DFT-PBEsol predicts that B2NP in P-4m2 has a C13 of 125.1 GPa, a C33 of 477.2 GPa, a C44 of 239.8 GPa, a Poisson's ratio (Voigt–Reuss–Hill average) of 0.155, an empirical-model Hv of 32.05 GPa and a longitudinal wave speed c$_L$ in a polycrystal of 12.66 km s⁻¹.
DFT (r2SCAN) predicts that Mg$_4$NiSiH$_4$ in #111 has a V/N of 13.2 A^3/atom.
CHGNet 0.3.0 (machine-learned potential) gives MnFe3Ni4 in P2/m a V/N of 11.3 A^3/atom.
DFT (r2SCAN) gives CaFe$_2$O$_2$Se$_2$ in #14 a net spin moment of 0.00 μ_B/atom.
DFT (r2SCAN) predicts that InSn2F5 in P-1 has an energy above the convex hull of competing phases of 60 meV atom⁻¹.
DFT (r2SCAN) predicts that rutile SnO2 in P42/mnm has a mass density of 6.90 g cm⁻³, an energy above the convex hull of competing phases of -514 meV atom⁻¹ and an E$_{coh}$ of 4.85 eV per atom. Experiment gives SnO2 (P42/mnm) a density of 7 g/cm³ (288 to 298 K) and a cohesive energy of 1370 kJ/mol (tetragonal, atomization energy at 0 K).
r²SCAN+rVV10 predicts that Tl$_2$PdSe$_2$ in #71 has a net spin moment of 0.00 μ_B/atom.
DFT-PBE predicts that hexagonal CsMgCl$_3$(11$\bar{2}$0) in #194 (7.4 Å film) has a calculated band gap of 4.75 eV. As measured, bulk CsMgCl3 (P63/mmc) has a band gap of 8.5 eV.
DFT-PBEsol predicts that half-Heusler NbFeBi in F-43m has a static dielectric constant κ of 46.2.
DFT (r2SCAN) gives PbO in #129 a pressure derivative of the average refractive index (dn/dP) of 114.06 10⁻³ per GPa, a maximum acousto-optic figure of merit M$_2$ for longitudinal waves of 647.69 10⁻¹⁵ s³/kg and a maximum Brillouin figure of merit n⁷p²/(ρv) of 2345.1 10⁻⁹ m² s/kg.
revTPSS gives Nb4Fe4Sb3As in P-43m a CBM effective mass of 0.28 mₑ.
PET-OMAD-S (machine-learned potential) gives NbWMo$_2$ in #65 a Voigt–Reuss–Hill shear modulus of 85.85 GPa, an aggregate Young's modulus Y (VRH) of 229.9 GPa, a Poisson's ratio (Voigt–Reuss–Hill average) of 0.339, a longitudinal wave speed c$_L$ in a polycrystal of 5.369 km s⁻¹, an aggregate shear-wave velocity V$_S$ of 2.650 km s⁻¹ and a Θ$_D$ (elastic) of 352.1 K.
PET-OMAD, quasi-harmonic to first order, on a structure that the potential relaxed and DFT didn't predicts that Sc$_4$MgRh$_6$Ge$_6$ in #229 has a MLIP-predicted CLTE at T = 300 K, averaged over the three axes of 10.8 ppm/K, an average coefficient of linear thermal expansion between 300 and 1000 K from a machine-learned interatomic potential of 11.3 ppm/K, an average Grüneisen parameter at 300 K from a machine-learning potential of 1.63, a constant-volume temperature derivative of pressure at 300 K from a machine-learned force field of 3.89 MPa/K, a lattice thermal expansion coefficient (1/a)(da/dT) at 300 K with an ML potential of 10.8 ppm/K and an α$_b$ (300 K, MLIP) of 10.8 ppm/K.
DFT (r2SCAN) predicts that greenockite (CdS) has a calculated minimum direct band gap of 1.606 eV. When it is measured, the band gap is 2.53 eV (wurtzite, 300 K).
DFT-PBEsol predicts that NiO(110) in #225 (7.3 Å film) (remark: doubtful: the cells may be in different spin or electronic states, so their differences needn't come from the stated change) has a net spin moment of 0.27 μ_B/atom.
DFT-PBE predicts that ScRhTe in #62 has a mass density of 7.71 g cm⁻³, an E$_{coh}$ of 4.93 eV per atom and a DOS at the Fermi level of 0.24 per eV per atom.